DFT results

PBEsol predicts that chalcopyrite CuAlS2 (space group I-42d) (-2% biaxial strain in the (110) plane) has a theoretical bandgap of 1.73 eV. When unstrained CuAlS2 (I-42d) is measured, the band gap is 3.5 eV (optical absorption and thermoreflectance).

HSE06 predicts that CaMgCu2As2 (calcium magnesium copper arsenide) (space group P-3m1) has a theoretical bandgap of 0.32 eV.

r2SCAN predicts that the 155Gd nuclear gamma resonance (NGR) spectrum of Gd4Mo4O11 (gadolinium molybdenum oxide) (space group Pbam) has an average isomer shift relative to the SmPd3 source of 0.54 mm/s.

r²SCAN with HSE06 band edges gives interstitial O in Y3ScO6 (space group R-3) a no-phonon line energy for electron trapping by the defect in charge state 0 of 3.36 eV and a relaxation energy for electron capture in charge state 0 of 3.42 eV.

r2SCAN predicts that indium tantalate (space group Pnc2) has a peak center of the strongest Raman line of 423 cm^-1, a percent area of the most intense Raman band of 21, a Raman scattering efficiency of the most intense mode of 160 ×10⁻⁹ per cm per sr, a spectrally integrated Raman efficiency (all bands) of 790 ×10⁻⁹ per cm per sr and an average ion-clamped dielectric constant of 4.56.

r2SCAN gives Sc2HfCu4Ge4 (space group Immm) a wavelength of the dip in reflectivity of 730 nm and a reflectivity at the dip of 47 %.

PBE0 predicts that sphalerite zinc telluride has a Debye characteristic temperature of 228 K. In the lab, it shows a Debye temperature of 225 K (cubic, single crystal).

HSE06+SOC gives valence-band holes in MgTi2O10P2 (space group P21/c) a Seebeck coefficient at 300 K and a carrier concentration of 1e+18 cm⁻³ of 723 μV/K, a Seebeck coefficient at 300 K and a carrier concentration of 1e+19 cm⁻³ of 525 μV/K, a Seebeck coefficient at 300 K and a carrier concentration of 1e+20 cm⁻³ of 330 μV/K and a Seebeck coefficient at 300 K and a carrier concentration of 1e+21 cm⁻³ of 150 μV/K.

r2SCAN gives AgZn6Ga2 (space group Immm) a real part of the dielectric function at 633 nm of -13 and an imaginary permittivity ε″ at 633 nm of 41.

r2SCAN gives Sc6GaS4 (scandium gallium sulfide) (space group Cmcm) a spectral extent of optical hyperbolicity of 0.00 eV and an average interband ε₂ between 800 and 2500 nm of 32.

r²SCAN+rVV10 predicts that NaTl2AgSe2 (sodium thallium silver selenide) (space group Ibam) has a Na-site V_zz of -0.34 ×10²¹ V/m², an EFG asymmetry parameter η at the Na site of 0.42, a Na NQCC (absolute value) of 0.844 MHz, a maximum sodium nuclear quadrupole resonance (NQR) frequency of 0.434 MHz, a Tl-site V_zz of -6.07 ×10²¹ V/m² and an EFG asymmetry parameter η at the Tl site of 0.51.

r2SCAN gives Al5C3N (space group P63/mmc) (calculated at 300 K) a percentage ratio of third-order to harmonic forces under classical thermal sampling of 13, a four-phonon share of heat-carrying phonon scattering in per cent of 4 and a percentage of κ_lat carried by phonon coherences of 4.